DFT results

We ran r²SCAN+rVV10 on Bi6In8Sr (space group R-3, no. 148) and found that its formation energy is -0.12 eV/atom. We ran DFT (r2SCAN) on 99Ru Mössbauer spectroscopy of AlMo2Ru (space group Immm, no. 71) and found that its isomer shift against Ru metal (Ru) is -0.24 mm/s, its quadrupole coupling (Ru) is -0.51 mm/s, its field gradient Vzz (Ru) is -6.62 ×10²¹ V/m² and its field gradient's asymmetry (Ru) is 0.77. When CCoCuSc2 (space group P4/mmm, no. 123) is calculated with DFT (r2SCAN), the mean Bader basin volume (Sc) is 10.9 Å³, the mean Bader basin volume (Co) is 16.0 Å³, the mean Bader basin volume (Cu) is 23.0 Å³ and the mean Bader basin volume (C) is 12.4 Å³. We ran r²SCAN with HSE06 band edges on a N-for-O substitution in strontium gallate (space group P21/c, no. 14) (4e Wyckoff site, (x, y, z) = (0.45, 0.14, 0.47)) and found that its transition level above valence band (+3/+2) is 0.44 eV, its transition level below conduction band (+3/+2) is 4.09 eV, its transition level above valence band (+2/+1) is 1.34 eV, its transition level below conduction band (+2/+1) is 3.19 eV, its transition level above valence band (+1/0) is 1.96 eV and its transition level below conduction band (+1/0) is 2.57 eV. We ran DFT (r2SCAN) on Al5Ga (space group P63/mmc, no. 194) and found that its magnetic moment is 0.00 μB/atom. When AsHSr (space group P21/m, no. 11) is calculated with PBEsol+SOC (remark: doubtful: the gap is so narrow that the bands may be inverted), the electron effective mass is 0.38 m_e. We ran DFT (r2SCAN) on CaLaPdPt (space group Amm2, no. 38) and found that its theoretical band gap is 0.00 eV. We ran DFT (r2SCAN) on Mg2Sc (space group C2/m, no. 12) and found that its theoretical band gap is 0.00 eV. When Rb3CdH5 (space group I4/mcm) is calculated with DFT (r2SCAN), the energy above hull is 0.0 meV/atom, the cohesive energy is 1.91 eV/atom and the density is 3.23 g/cm³. When Au4GaBi (space group C2/m) is calculated with DFT (r2SCAN), the states at Fermi level with spin-orbit coupling is 0.30 per eV per atom. We ran vdW-DF3-opt2 on a neutral Ge vacancy in Ge2HfO7Sn (space group C2, no. 5) (relative to the pure elements, supercell of 33 atoms) (remark: doubtful: it includes the strain energy of another functional's geometry) and found that its formation energy is 3.85 eV. We ran PET-OMat-S (machine-learned potential) on CoZr2 (space group I4/mmm, no. 139) and found that its formation energy is -0.19 eV/atom. As measured, CoZr2 (I4/mcm) has a formation enthalpy of -79.19 kJ/mol (298 K, direct synthesis calorimetry).